First-principles data

DFT (r2SCAN) gives Sr2PbO4 (No. 139) a calculated direct band gap of 2.221 eV. Experiment gives Sr2PbO4 (Pbam) an optical gap of 1.75 eV (roughly, at room temperature, by diffuse reflectance, on a powder).

revPBE0 gives ordered In0.25Al0.75P0.5Sb0.5 (No. 5) (cell parameters taken from InGa3P2Sb2) a calculated direct band gap of 2.571 eV.